Crystal; Symmetry; expt.; Method; Result
CaHg8; I4/mmm; -; the RPA on formation and cohesion (on r2SCAN's orbitals); "cohesive energy by the RPA 0.75 eV per atom; formation energy by the RPA -0.22 eV per atom"
BaIn2Te4; Cccm; -; the RPA on formation and cohesion (on r2SCAN's orbitals); "cohesive energy by the RPA 3.17 eV per atom; formation energy by the RPA -0.94 eV per atom"
SrNb4O6; P4/mmm; -; the RPA on formation and cohesion (on r2SCAN's orbitals); "cohesive energy by the RPA 6.58 eV per atom; formation energy by the RPA -2.566 eV per atom"
Sc2AsSe; P6_3/mmc; -; the RPA on formation and cohesion (on r2SCAN's orbitals); cohesive energy by the RPA 4.94 eV per atom
cubic perovskite NaMgF3; -; NaMgF3 (Pnma): formation enthalpy -3.527 eV/atom (powder, 298 K, precipitation calorimetry); the RPA on formation and cohesion (on r2SCAN's orbitals); "cohesive energy by the RPA 4.36 eV per atom; formation energy by the RPA -3.45 eV per atom"